DFT results

As$_3$BiPu$_4$ (Pm$\bar{3}$m, #221) was studied in PET-OMat-S (machine-learned potential), where its aggregate compressional wave velocity V$_P$ equals 3.275 km s⁻¹, its transverse wave speed c$_T$ in a polycrystalline solid equals 1.873 km s⁻¹ and its Θ$_D$ (elastic) equals 206.1 K.
Within MACE-MPA-0 (machine-learned potential), BaO$_4$Y$_2$ (Fd$\bar{3}$m, #227) is found to have an aggregate compressional wave velocity V$_P$ of 5.403 km s⁻¹, a transverse wave speed c$_T$ in a polycrystalline solid of 2.587 km s⁻¹ and a Θ$_D$ (elastic) of 330.1 K.
MoTi (Fd$\bar{3}$m, #227) was studied in PET-OMat-S (machine-learned potential), where its aggregate compressional wave velocity V$_P$ equals 5.162 km s⁻¹, its transverse wave speed c$_T$ in a polycrystalline solid equals 1.839 km s⁻¹ and its Θ$_D$ (elastic) equals 246.9 K.
Within PBEsol, La$_2$Ni$_2$O$_7$ (Fd$\bar{3}$m, #227) is found to have an aggregate compressional wave velocity V$_P$ of 6.487 km s⁻¹, a transverse wave speed c$_T$ in a polycrystalline solid of 3.300 km s⁻¹ and a Θ$_D$ (elastic) of 481.8 K.
galena (PbS) was studied in r2SCAN+rVV10, where its aggregate compressional wave velocity V$_P$ equals 3.721 km s⁻¹, its transverse wave speed c$_T$ in a polycrystalline solid equals 2.091 km s⁻¹ and its Θ$_D$ (elastic) equals 233.1 K. In experiments on PbS (Fm-3m), the longitudinal speed of sound is 3.649 km/s (295 K, Voigt-Reuss-Hill average of measured elastic constants), the transverse speed of sound is 1900 m/s (300 K, ultrasonic pulse-echo) and the Debye temperature is 227 K (cubic, single crystal).
MgO$_6$Pb$_2$Ru (C2/m, #12) was studied in PBEsol, where its aggregate compressional wave velocity V$_P$ equals 4.884 km s⁻¹, its transverse wave speed c$_T$ in a polycrystalline solid equals 2.471 km s⁻¹ and its Θ$_D$ (elastic) equals 358.6 K.
Within PBEsol, ordered YAl$_{0.75}$Ga$_{0.25}$O$_3$ (P$\bar{1}$, #2) is found to have an aggregate compressional wave velocity V$_P$ of 7.863 km s⁻¹, a transverse wave speed c$_T$ in a polycrystalline solid of 4.409 km s⁻¹ and a Θ$_D$ (elastic) of 670.7 K.